DFT results

Task: estimate the DFT (PBEsol) result for hexagonal diamond elemental silicon (P6_3/mmc) (at a pressure of 2 GPa).
Answer: wavenumber of the lowest-lying optical phonon at the Brillouin zone centre (negative if imaginary) 87.93 cm⁻¹

Task: estimate the r2SCAN meta-GGA result for ThPt2Al2 (P4/nmm).
Answer: theoretical density 11.83 g cm⁻³, cohesive energy per atom 6.09 eV/atom and density of states at the Fermi level 0.60 per eV per atom

Q: What does r2SCAN meta-GGA give for monoclinic ordered Hf0.25Ti0.75N (C2/m) (biaxially strained by +3% in the (001) plane)?
A: The volume per atom is 10.5 Å^3/atom.

Task: estimate the vdW-DF-cx result for trigonal ordered In0.25Ga0.75Se0.75S0.25 (P3m1).
Answer: computed energy band gap 0.80 eV

Task: estimate the r2SCAN meta-GGA result for tetragonal NaFeAs (sodium iron arsenide) (P4/nmm).
Answer: largest atom-resolved magnetic moment 2.96 μ_B and saturation magnetisation μ_0M_s 0.00 T
Experimentally, it has an ordered moment of 0.17 μB (for Fe).

Task: estimate the r2SCAN meta-GGA result for cubic ScMgAl4 (F-43m).
Answer: theoretical density 2.71 g cm⁻³, E_hull (compound itself excluded from the hull) 80 meV atom⁻¹, cohesive energy per atom 3.60 eV/atom and density of states at the Fermi level 0.57 per eV per atom

Task: estimate the DFT (PBEsol) result for rhombohedral ordered InP0.75As0.25 (R3m) (remark: without LO-TO splitting).
Answer: maximum zone-center phonon frequency (no LO-TO splitting) 324 cm⁻¹

Q: What does optB88-vdW give for zinc-blende ZnS (F-43m) (+3% biaxial strain in the (001) plane)?
A: The harmonic mean of the directional hole effective masses is 0.362 m_e, the energy relative to the unstrained structure is 8.763 meV atom⁻¹ and the average in-plane stress (σ_xx + σ_yy)/2 (tensile > 0) is 2.361 GPa.
As measured, unstrained ZnS (zincblende, F-43m) has a hole mass of 0.59 m_e (300 K).